Calculated properties

compound, space group, case, functional, remark, result, observed
Pb2RbP5O15, #7, -, HSE06, -, theoretical band-gap energy 5.8 eV, -
Sn8Pd2Sb, #1, -, r2SCAN, -, N(EF) with SOC 0.36 per eV per atom, -
AlGa2AsSe3, #8, -, r²SCAN+rVV10, -, hull distance 28 meV/atom; E_coh per atom 3.70 eV per atom; crystal density 4.71 g cm⁻³, -
Ag2GeS3, #36, structure from r2SCAN relaxation, CAM-B3LYP, -, theoretical band-gap energy 4.3 eV, band gap = 1.98 eV (optical absorption edge)
Mg16O15, Pmmm, -, r2SCAN, -, formation energy -2.7 eV per atom, -
Ag3BO3, R32, -, r²SCAN+rVV10, -, crystal density 6.97 g cm⁻³; formation energy with respect to competing phases 58 meV/atom; E_coh per atom 4.44 eV per atom; DOS at EF 0.17 per eV per atom, -
Y247 (Y-247), -, -, r2SCAN, -, formation energy -2.0 eV per atom, -
Sr2MnBr6, P21/c, -, r²SCAN+U+rVV10, -, Vzz at the Sr nucleus -2.99 ×10²¹ V/m²; strontium electric field gradient (EFG) asymmetry parameter 0.25; unsigned quadrupole coupling constant (QCC) of Sr 22.1 MHz; highest zero-field quadrupole resonance frequency of the Sr nuclei 3.66 MHz; Vzz at the Mn nucleus 1.83 ×10²¹ V/m²; manganese electric field gradient (EFG) asymmetry parameter 0.97, -
ReNaBr6, #12, -, HSE06, -, theoretical band-gap energy 0.5 eV, -
Na8As2Te, #166, -, HSE06, -, theoretical Eg^dir 1.06 eV, -
YScO3 (yttrium scandate), #185, T = 300 K, r2SCAN, -, lattice thermal conductivity κL 12 W/mK; phonon thermal conductivity of the isotopically pure crystal 12 W/mK; lattice thermal conductivity at a grain size of 100 nm 6.6 W/mK; lattice heat diffusivity 4.8 mm²/s; volumetric specific heat at constant volume 2.42 MJ/(m³ K); heat-capacity-weighted anharmonic linewidth-to-frequency ratio in percent 1.7, "YScO3 (cubic sesquioxide, Ia-3): thermal conductivity = 4.1 W/(m K) (single crystal, undoped)"
In3Au, #25, -, LDA, -, formation energy 0.0 eV per atom, -
Co2ZrSiGe, #107, -, r2SCAN, -, crystal density 7.447 g cm⁻³; average nearest-neighbor distance ⟨dNN⟩ 2.381 Å; lattice parameter a 3.754 Å; length of lattice vector c 29.41 Å; average nearest-neighbor distance at the 4-coordinate Co site 2.256 Å, -
BeGeN2, #33, -, perturbation theory (r²SCAN), -, electronic relative permittivity εel provided to AMSET 4.9, -
NiAsTe4, #10, -, r²SCAN+rVV10, -, maximum ρλ over the transport axes 23.0 ×10⁻¹⁶ Ω m², -
tetragonal NbAs(001)/cubic GaN(110) interface, -, -, r²SCAN+rVV10 with HSE06 band edges, this method failed a lab check: a barrier's change between two metals on one substrate, electron barrier height 0.93 eV; hole barrier height 2.07 eV, -
CuRb6F12, #148, -, r²SCAN shifted to the HSE06 gap, -, photon energy hν at the 10 per micron onset of direct absorption 4.97 eV; absorption coefficient at 589 nm from direct transitions 0.00 per μm, -
Ba(OH)Br (barium hydroxybromide), #62, -, r2SCAN, -, dimensionless Fröhlich coupling strength for electrons 3.25; polaronic binding energy of a conduction electron 89 meV; conduction-band polaron mass 0.78 m_e; Frohlich coupling strength for holes 6.45; mean energy of the longitudinal polar phonons 26 meV, -
blue gold (In2Au), -, "uniaxial [110] strain of +1.5%, laterally clamped", PBEsol+SOC, -, DOS within ~0.2 eV of EF 0.353 states/eV per atom; average Fermi velocity 11.07 10⁵ m/s, -
CrNa3H6, #12, "-1.5% (001) biaxial strain, out-of-plane dimension fixed", HSE06, -, highest spin moment of any atom 2.980 μ_B; optical transition energy (median) 7.885 eV; strain energy 1.472 meV/atom; average of the two in-plane principal stresses (tension taken as positive) -1.249 GPa, -
ZnAu3Cu6, #11, -, r2SCAN, -, maximum ρλ over the transport axes 11.2 ×10⁻¹⁶ Ω m², -
anhydrite (calcium sulfate), -, T = 600 K, r2SCAN, -, third-order force as a percentage of the second-order force for classical thermal displacements 18, -
GaBeCuSe3, #8, -, HSE06+SOC, -, "undoped Seebeck coefficient along the best-conducting direction at 900 K -206 uV/K; Seebeck coeff. (intrinsic, 2nd most conductive direction, 900 K) -756 uV/K; Seebeck coefficient S of the undoped material at 900 K along the principal axis of lowest conductivity -1017 uV/K", -
Hf6C4P, #63, -, r2SCAN, -, electron count per formula unit in the interstitial region 0.04, -
AlGaPd2Sr(100), #129, terminated by AlGaPd2Sr over AlGaPd2Sr, r2SCAN, -, surface energy σ 1.0 J/m2, -
CuWO4, P-1, "(221) surface, ending in half a plane of O over half a plane of O and CuO", r2SCAN, -, "O surface-atom displacement along the outward normal, referenced to the slab center -0.63 Å", -
IrNiLa2, #11, -, r2SCAN, -, absorption cross section per unit volume of a small sphere in water from 400 to 700 nm 14 μm²/μm³; absorption cross section per unit volume of a small sphere in water from 700 to 1350 nm 4.3 μm²/μm³, -
La2MgRuO6, R-3, "(10-11) surface, ending in half a plane of Ru over O, from the bulk band edges", r2SCAN, -, surface EA 3.5 eV, -
Mg2Sc2Te5, C2/m, -, r²SCAN+rVV10, -, crystal density 5.09 g cm⁻³; formation energy with respect to competing phases 5 meV/atom; E_coh per atom 3.98 eV per atom, -
melt-quenched amorphous 56SnO2–30.1ZrO2–10.4ZnO–3.6Ga2O3 (mol%), -, -, r²SCAN with HSE06's shift, a learned potential made the glass, RI at 633 nm 2.059, -
InGa4P2Bi3, I-4m2, -, PBEsol, -, formation energy 0.0 eV per atom, -
Pu2BiNa3Se6, #12, -, r²SCAN+rVV10, -, theoretical Eg^dir 0.85 eV; bandgap calculated with spin–orbit coupling (SOC) 0.66 eV, -